Calculated properties

DFT (PBEsol) run on CsCl-type AlSc finished: bulk resistivity at room temperature = 15.8 μΩ·cm
r2SCAN+rVV10 run on NbSrO2N (I4cm, tetragonal) finished: atomic volume = 13.2 Å³ per atom
PBEsol, at 300 K with vibrations run on LiMgGa4 (P-6m2) finished: mean atomic volume at T = 300 K from the PBEsol functional with lattice vibrations = 17.98 Å³ per atom
r2SCAN+rVV10 run on AcKPo2 (I41/amd, tetragonal) finished: atomic volume = 42.0 Å³ per atom
r2SCAN meta-GGA run on Sr6Sb2O11 (P1) finished: mass density = 5.13 g/cm3, energy above the convex hull of competing phases = 38 meV/atom, energy of cohesion = 5.10 eV/atom
phonons alone in r2SCAN, at 300 K run on AlCu2Sc (Fm-3m, cubic) finished: electron mean free path λ at 300 K (r2SCAN) = 10.2 nm
r2SCAN meta-GGA run on NiBe2 (Pnma) finished: B0 = 170 GPa
DFT (PBE) run on Mo2Ti (P21/m, monoclinic), (0 1 0) surface, 8.8-Å-thick slab finished: work function Φ = 4.08 eV
r2SCAN meta-GGA run on GeB5O7F3 (Cc, monoclinic) finished: magnetization M = 0.00 μB/atom
r2SCAN+rVV10 run on marcasite RuP2 finished: magnetization M = 0.00 μB/atom
DFT-LDA run on Be3Ru5 (I4/mcm, tetragonal) finished: mass density = 10.03 g/cm3, electronic DOS g(EF) = 1.30 per eV per atom
r2SCAN meta-GGA run on Li (Im-3m), -1.6% biaxial strain in the (001) plane finished: bulk resistivity at room temperature = 9.9 μΩ·cm; vs observed: unstrained Li (Im-3m): resistivity = 9.35 μΩ cm (298 K)
DFT (PBE) run on rocksalt HfN finished: atomic volume = 11.6 Å³ per atom; vs observed: volume = 11.53 Å³/atom (diffraction)
PBEsol+DMFT at 600 K run on rhombohedral CrCl3, double counting: following, kelvin: 600 finished: relative DMFT spectral weight of the magnetic ions at the poorer gap edge (taken as 0 for no gap or a gap set by a wide band) = 67 %, site-averaged persistent magnetic moment μ_Cr in DMFT = 3.0 Bohr magnetons
LDA+SOC run on Au3CuSc4 (Im-3m, cubic) finished: DOS near EF (about ±0.4 eV) = 0.848 states/eV per atom
HSE06 hybrid DFT run on AuCsO (I4/mmm, tetragonal) finished: calculated direct band gap = 2.47 eV